Computed values

crystal & symmetry & case & theory & computed VBM–CBM gap [eV] & observed \\
\hline
ordered SnS$_{0.2}$Se$_{0.4}$Te$_{0.4}$ & R3m & cell parameters taken from Pb$_5$SSe$_2$Te$_2$ & HISS & 0.6 & - \\
HfCoP & Pnma & - & hybrid DFT (HSE06) & 0.0 & - \\
CdPb$_4$S$_5$ & I4/mmm & +2% [100] uniaxial strain & hybrid DFT (HSE06) & 1.2 & - \\
(ClF$_2$)(BF$_4$) & P2$_1$/c & - & hybrid DFT (HSE06) & 5.7 & - \\
V$_2$MoCr & Fm$\bar{3}$m & +1.5% [110] uniaxial strain & revTPSS & 0.0 & - \\
MnSbF$_4$ & I4$_1$/amd & - & hybrid DFT (HSE06) & 1.5 & - \\
PdNi$_2$Al$_3$ & P4/mmm & (110) slab, slab thickness = 4.1 Å & HSE03 & 0.0 & - \\
BaSrTaN$_3$ & C2/c & - & hybrid DFT (HSE06) & 2.3 & - \\
CeSiI & P-3m1 & - & hybrid DFT (HSE06) & 0.0 & - \\
TiAuGa2 & P4/mmm & - & HISS & 0.0 & - \\
MgGa$_2$Te$_4$ & I$\bar{4}$ & - & r2SCANh & 2.4 & - \\
SrNiCo$_2$F$_8$ & P2/m & - & hybrid DFT (HSE06) & 5.2 & - \\
MgI$_2$·2H$_2$O & C2/m & - & hybrid DFT (HSE06) & 4.9 & - \\
Cu5Si2S7 & C2 & - & DFT (r2SCAN) & 0.0 & - \\
BaGe7P12 & R-3 & - & hybrid DFT (HSE06) & 1.6 & band gap 1.6 eV (powder, diffuse reflectance) \\
BeGaAlTe$_4$ & I$\bar{4}$ & -0.8% equibiaxial strain in (001) & evGW0@r2SCAN & 2.0 & - \\
TiCrSi$_2$ & Pbam & - & DFT (r2SCAN) & 0.0 & - \\
tetradymite (Bi2STe2) & R-3m & - & hybrid DFT (HSE06) & 0.8 & band gap 0.22 eV (polycrystal, from the Seebeck coefficient against temperature) \\
C$_5$H$_7$N$_3$O$_4$ & P$\bar{1}$ & - & hybrid DFT (HSE06) & 4.5 & - \\
Ba$_3$P$_3$O$_{10}$Br & P2$_1$2$_1$2$_1$ & - & hybrid DFT (HSE06) & 6.8 & - \\
Rb$_2$NaInCl$_6$ & Fm$\bar{3}$m & - & DFT (r2SCAN) & 3.8 & - \\
Sr3Te2S & P-3m1 & - & hybrid DFT (HSE06) & 2.4 & - \\
NaCu$_2$ZrCl$_8$ & P$\bar{1}$ & - & hybrid DFT (HSE06) & 0.9 & - \\
ZnY$_3$C & Pm$\bar{3}$m & - & hybrid DFT (HSE06) & 0.0 & - \\